First-principles data

rhombohedral yttrium scandium chromium oxide YScCr2O6 (R3) by HSE06 -> theoretical least direct gap 4.68 eV
monoclinic dithallium tritelluride (Cc) by PBEsol -> theoretical least direct gap 0.51 eV; vs experimental value: Tl2Te3 (C2/c): band gap 0.68 eV